DFT results

Task: estimate the DFT (PBEsol) result for vanadium mononitride in P-62m (at the lattice parameters of TaN).
Answer: direction-averaged ω_p 2.612 eV, Drude plasma frequency for light polarized in the basal plane 2.692 eV, c-axis unscreened plasma energy 2.445 eV, orientationally averaged ρλ figure of merit 20.15 10⁻¹⁶ Ω m², basal-plane ρλ 18.56 10⁻¹⁶ Ω m² and ρ_0λ along c 24.33 10⁻¹⁶ Ω m²
In experiments on VN (Fm-3m), the plasma energy is 6.4 eV (film, 300 nm, spectroscopic ellipsometry) and the plasma energy is 8.04 eV (film, 295 K, Drude-Lorentz fit to published optical spectra).

Task: estimate the hybrid DFT (HSE06) result for Li2MnZnP2 in P4/nmm.
Answer: calculated direct band gap 1.79 eV

Q: What does DFT (r2SCAN) give for Ni3InC in Pm-3m?
A: The occupied Ni d-band center is -2.26 eV.

Q: What does PW91 give for LaYV2O8 in I-4m2?
A: The enthalpy of formation is -3.12 eV atom⁻¹.

Q: What does DFT (r2SCAN) give for In2NbS2 in R3m (wavelength: 633, thickness: 10)?
A: The smallest principal value of ħω_p is 1.32 eV, the photon-energy span of the optically clear window above the lowest-lying plasmon mode is 0.00 eV, the optical reflectivity at a wavelength of 633 nm is 66 %, the LSPR quality factor −ε′/ε″ (λ = 633 nm) is 0.46, the lightness index L* is 78 and the a* (redness/greenness) is 9.

Q: What does r2SCAN+rVV10 give for CuCr2Se4 in C2/m?
A: The ρ_calc is 6.10 g/cc, the formation energy with respect to competing phases is 69 meV/atom, the cohesive energy is 3.84 eV atom⁻¹ and the electronic density of states at the Fermi level N(E_F) is 0.38 per eV per atom.
In the lab, CuCr2Se4 (spinel, Fd-3m) shows a density of 5.818 g/cm³ (ceramic, X-ray density).

Q: What does DFT-LDA give for CaMo2As2 in I4/mmm?
A: The enthalpy of formation is -0.44 eV atom⁻¹.

Task: estimate the DFT (PBEsol) result for RbNa3Br4 in Pm-3m.
Answer: enthalpy of formation -1.65 eV atom⁻¹